Computed values

[r²SCAN] AgPb3 in #221: mass density = 10.97 g/cm³, atomisation energy per atom = 2.73 eV atom⁻¹, N(E_F) = 0.55 per eV per atom
[r²SCAN] VTe2 in #12: mass density = 6.11 g/cm³, signed distance to the hull of all other phases (positive above) = 95 meV atom⁻¹, atomisation energy per atom = 3.52 eV atom⁻¹, N(E_F) = 0.37 per eV per atom
[r²SCAN] Mo2Ni3Ga8 in #220: mass density = 7.59 g/cm³, signed distance to the hull of all other phases (positive above) = 60 meV atom⁻¹, atomisation energy per atom = 3.95 eV atom⁻¹, N(E_F) = 0.24 per eV per atom
[r²SCAN] CaMg2Pd in #63: mass density = 3.51 g/cm³, signed distance to the hull of all other phases (positive above) = -10 meV atom⁻¹, atomisation energy per atom = 2.88 eV atom⁻¹, N(E_F) = 0.54 per eV per atom
[GGA-PBEsol] TiN: mass density = 5.531 g/cm³, average distance from each atom to its closest neighbor = 2.102 Å, unit-cell edge length a = 4.204 Å, average distance from the N site to its 6 nearest neighbors = 2.102 Å [observed: density = 5.43 g/cm³ (face-centred cubic), a = 4.242 Å (fcc rocksalt, ceramic, X-ray diffraction)]
[r2SCAN+rVV10] Cd3Te2Cl2 in #199: mass density = 5.55 g/cm³, signed distance to the hull of all other phases (positive above) = 73 meV atom⁻¹, atomisation energy per atom = 2.49 eV atom⁻¹
[r2SCAN+rVV10] Rb8Pd3Sb8 in #12, NM calculation: mass density = 4.76 g/cm³, atomisation energy per atom = 2.76 eV atom⁻¹, N(E_F) = 0.104 per eV per atom
[r²SCAN] LaHSe in #187: mass density = 6.07 g/cm³, signed distance to the hull of all other phases (positive above) = 18 meV atom⁻¹, atomisation energy per atom = 4.67 eV atom⁻¹
[r²SCAN] Cl2·2H2O in P21/c: mass density = 1.70 g/cm³, signed distance to the hull of all other phases (positive above) = 30 meV atom⁻¹, atomisation energy per atom = 2.98 eV atom⁻¹
[r2SCAN+rVV10] Ag2HgF4 in #55: mass density = 7.94 g/cm³, atomisation energy per atom = 2.86 eV atom⁻¹, N(E_F) = 0.042 per eV per atom
[r²SCAN] Tm2Ir3Al in #166: mass density = 15.04 g/cm³, signed distance to the hull of all other phases (positive above) = 12 meV atom⁻¹, N(E_F) = 0.47 per eV per atom
[r2SCAN+rVV10] La2O2(C4O4) in C2/m: mass density = 4.00 g/cm³, atomisation energy per atom = 6.56 eV atom⁻¹